DFT (PBEsol) gives trigonal HfWN (space group P31m) a C33 of 462.7 GPa, a C44 of 159.6 GPa, a Poisson's ratio (Hill) of 0.264, a polycrystalline longitudinal elastic wave velocity vl of 5.557 km s⁻¹, an isotropic aggregate VS of 3.148 km s⁻¹ and a θD from the mean sound velocity of 440.4 K. HSEsol predicts that 2H-zinc sulfide has a C33 of 154 GPa, a C44 of 29.7 GPa and a C66 of 34.3 GPa. Experimentally, it has a C33 of 138 GPa (single crystal, ultrasonic), a C44 of 29 GPa (single crystal, ultrasonic) and a C66 of 32.4 GPa. DFT (PBEsol) predicts that tetragonal Cs₃RbN₆Br₂ (space group P4) has a C33 of 28.34 GPa, a C44 of 7.09 GPa, a Poisson's ratio (Hill) of 0.277, a polycrystalline longitudinal elastic wave velocity vl of 2.680 km s⁻¹, an isotropic aggregate VS of 1.489 km s⁻¹ and a θD from the mean sound velocity of 166.8 K. hybrid DFT (HSE06) gives tetragonal KGaGeS₄ (space group I4̄) a C33 of 30.61 GPa, a C44 of 13.12 GPa, a Poisson's ratio (Hill) of 0.263, a polycrystalline longitudinal elastic wave velocity vl of 3.964 km s⁻¹, an isotropic aggregate VS of 2.248 km s⁻¹ and a θD from the mean sound velocity of 250.1 K. r2SCAN0 predicts that cubic HgTe (mercury telluride) (space group F4̄3m) has a C33 of 57.2 GPa, a C44 of 23.4 GPa and a C66 of 23.4 GPa. In experiments on it, the C44 is 21.2 GPa (300 K). hybrid DFT (HSE06) predicts that MAX-phase Ti₂GaN has a C33 of 312 GPa, a C44 of 133 GPa and a C66 of 132 GPa. DFT (PBEsol) gives BGe2P (space group I-42d) a C33 of 188.4 GPa, a C44 of 98.39 GPa, a maximum zone-centre vibrational frequency of the computational cell of 669.5 1/cm, a Poisson's ratio (Hill) of 0.193, an empirical Vickers hardness estimate of 12.45 GPa and a polycrystalline longitudinal elastic wave velocity vl of 6.816 km s⁻¹. DFT (PBEsol) predicts that Zr2CdC (space group P63/mmc) has a C33 of 192.3 GPa, a C44 of 22.42 GPa, a Poisson's ratio (Hill) of 0.331, a polycrystalline longitudinal elastic wave velocity vl of 4.902 km s⁻¹, an isotropic aggregate VS of 2.462 km s⁻¹ and a θD from the mean sound velocity of 314.9 K.